A 2D slab of InGaSe₂ [No. 160] (1-layer-thick film) was studied in PBE+D3(BJ), where its energy of cleavage equals 0.31 J m⁻².

Yb₄Sb₂S [No. 122] was studied in r²SCAN, where its heat of formation equals -1.44 eV atom⁻¹.

Within r²SCAN, Si: silicon with 1 P added and 3 Si removed, in charge state −1, structure cf1706 is found to have an energy relative to the initial configuration of -0.85 eV.

Within optB86b-vdW, the (110) surface of MnCo [Pm-3m] (7.9 Å film) is found to have a magnetic moment per atom of 1.93 μB per atom.

Within PBE+D4, the AuGa (001) surface [No. 62] (12.9 Å thick) is found to have a calculated energy band gap of 0.00 eV. When bulk AuGa (B31, Pnma) is measured, the band gap is 0 eV (a metal, no gap).

LuIn₃ [No. 221] was studied in GGA-PBEsol, where its calculated energy band gap equals 0.00 eV. In the lab, LuIn3 (Pm-3m) shows a band gap of 0 eV (AuCu3 type, a metal, no gap).

Within HSE06, RbAg2TaSe4 [Ama2] is found to have a calculated smallest valence-to-conduction band separation at the same k-point of 2.53 eV and a calculated band gap including spin-orbit coupling of 2.49 eV.

Within r2SCANh, PbNbSe₂ [No. 187] is found to have a density of 7.77 g/cm3.

Within PBE+D3(BJ), a sheet of vulcanite (CuTe) [Pmmn] (1 layer) is found to have an energy of cleavage of 0.60 J m⁻².

Within GGA-PBE, a neutral vacant La site (3-fold site) in La₂SSe₂ [No. 187] (35-atom supercell, referenced to the pure elements) is found to have a formation energy of 5.45 eV.

LiNiH₃ [No. 221] was studied in GGA-PBE, where its density equals 3.33 g/cm3, its energy above the convex hull of competing phases equals -62 meV/atom, its atomization energy per atom equals 2.88 eV atom⁻¹ and its DOS(EF) equals 0.14 per eV per atom.

Within HSEsol, LuHSe [No. 194] is found to have a calculated smallest valence-to-conduction band separation at the same k-point of 2.60 eV, a density of 9.27 g/cm3 and an energy above the convex hull of competing phases of 43 meV/atom.

ScSeBr [No. 63] was studied in HSE06+D3, where its atomic volume equals 27.0 Å³/atom.

AsO₂Cl₃ [No. 7] was studied in r2SCAN+D4, where its heat of formation equals -0.61 eV atom⁻¹.

PdBrCl [No. 156] was studied in r2SCAN+rVV10, where its atomic volume equals 25.4 Å³/atom.

Within r²SCAN, Bi on the Mo site in TiNb₂MoN₄ [No. 187] (1 out of 4) is found to have a lattice parameter a of 2.945 Å, a lattice constant c of 11.46 Å, a mean distance between the dopant and its 6 nearest neighbours of 2.385 Å and a change in cell volume per atom of 3.951 %.

Within r²SCAN, VWN2 [Imm2] is found to have a lowest zone-centre optic mode frequency (negative when imaginary) of 235.7 cm-1.

Rb₂Mg₂AsP [No. 38] was studied in HSE06, where its calculated energy band gap equals 1.73 eV.

Within r2SCAN+D3(BJ), a neutral vacant Mo site (next to 6 Se) in W₂Mo₂SSe₇ [No. 6] (24 atoms per supercell) is found to have a mean outward NN displacement Δr around the defect of 0.001 Å and a maximum change in position of a host atom of 0.465 Å.

Within GGA-PBEsol, Ag2HgI4 [I-4] (remark: doubtful) is found to have a low-frequency dielectric constant of 9.0.

bismuth orthoborate [No. 33] was studied in r²SCAN, where its atomic volume equals 14.6 Å³/atom. In experiments on BiBO3 (P21/c), the volume is 13.07 Å³/atom (diffraction).

Within GGA-PBE, the SnSi₂ (110) surface [No. 74] (hydrogen-terminated film, 9.7 Å thick) is found to have a calculated minimum direct energy gap of 1.532 eV.

RuRhAgAl [No. 216] was studied in MACE-MPA-0 (machine-learned potential) (remark: without LO-TO splitting), where its highest phonon wavenumber at q = 0 (without LO–TO splitting) equals 233 cm-1.

Within r2SCAN+rVV10, TiAl3-type TaPt₃ is found to have an atomic volume of 15.4 Å³/atom. Experiment gives TaPt3 (Pmmn) a volume of 15.39 Å³/atom (diffraction).